First-principles data

Crystal; Space group; Functional; Remark; Result; measured
NiPbF6; No. 148; r²SCAN+U; -; "largest atom-resolved magnetic moment 1.75 Bohr magnetons; μ_0M_s 0.00 T; ferromagnetic stabilization energy relative to the lowest competing magnetic order -3 meV per magnetic atom"; -
NaTh2S3; R-3m; r²SCAN; the magnetic order is undecided; "largest atom-resolved magnetic moment 0.16 Bohr magnetons; μ_0M_s 0.00 T; magnitude of the spin polarization at the Fermi level 0.00 %; ferromagnetic stabilization energy relative to the lowest competing magnetic order 0.0 meV per magnetic atom"; -
PrCrO3; Pnma; r²SCAN+rVV10; 4f moments left out; "largest atom-resolved magnetic moment 2.33 Bohr magnetons; μ_0M_s 0.00 T; ferromagnetic stabilization energy relative to the lowest competing magnetic order -70 meV per magnetic atom"; ordered moment = 2.34 μB (orthorhombic perovskite, for Cr, 10 K, neutron powder diffraction)
Ni2Mn; No. 71; r²SCAN; -; "largest atom-resolved magnetic moment 3.50 Bohr magnetons; μ_0M_s 0.00 T; magnitude of the spin polarization at the Fermi level 0.00 %; ferromagnetic stabilization energy relative to the lowest competing magnetic order -17 meV per magnetic atom"; -
Mo4UNa4O16; No. 88; r²SCAN; -; "largest atom-resolved magnetic moment 1.69 Bohr magnetons; μ_0M_s 0.00 T; ferromagnetic stabilization energy relative to the lowest competing magnetic order -12 meV per magnetic atom"; -
Zr2CuO5; No. 19; r²SCAN; -; "largest atom-resolved magnetic moment 0.62 Bohr magnetons; μ_0M_s 0.00 T; ferromagnetic stabilization energy relative to the lowest competing magnetic order -36 meV per magnetic atom"; -
FeCrGe; No. 164; r²SCAN; -; "largest atom-resolved magnetic moment 3.22 Bohr magnetons; μ_0M_s 0.31 T; magnitude of the spin polarization at the Fermi level 6 %; ferromagnetic stabilization energy relative to the lowest competing magnetic order -178 meV per magnetic atom"; -
IrCd3O6; No. 13; r²SCAN; -; "largest atom-resolved magnetic moment 1.08 Bohr magnetons; μ_0M_s 0.00 T; ferromagnetic stabilization energy relative to the lowest competing magnetic order -56 meV per magnetic atom"; -
Mn5Zn3O8; No. 166; r²SCAN+U; -; "largest atom-resolved magnetic moment 4.26 Bohr magnetons; μ_0M_s 0.35 T; ferromagnetic stabilization energy relative to the lowest competing magnetic order -46 meV per magnetic atom"; -
Fe3Ni2; R-3m; r²SCAN; -; "largest atom-resolved magnetic moment 3.00 Bohr magnetons; μ_0M_s 2.08 T; magnitude of the spin polarization at the Fermi level 71 %; ferromagnetic stabilization energy relative to the lowest competing magnetic order 103 meV per magnetic atom"; "Fe0.6Ni0.4 (alloy, Fm-3m): ordered moment = 2.44 μB (polycrystal, for Fe, 298 K, disordered, neutron scattering); Fe0.6Ni0.4 (alloy, L1_0, P4/mmm): saturation magnetisation = 1.847 T (film, partially ordered, alternate monolayer deposition)"
Mn2Fe4Ga2C; P4/mmm; r²SCAN; -; "largest atom-resolved magnetic moment 2.96 Bohr magnetons; μ_0M_s 1.77 T; magnitude of the spin polarization at the Fermi level 27 %; ferromagnetic stabilization energy relative to the lowest competing magnetic order 24 meV per magnetic atom"; -
U3Zr5N8; R-3m; r²SCAN; the magnetic order is undecided; "largest atom-resolved magnetic moment 1.28 Bohr magnetons; μ_0M_s 0.28 T; magnitude of the spin polarization at the Fermi level 27 %; ferromagnetic stabilization energy relative to the lowest competing magnetic order 2 meV per magnetic atom"; -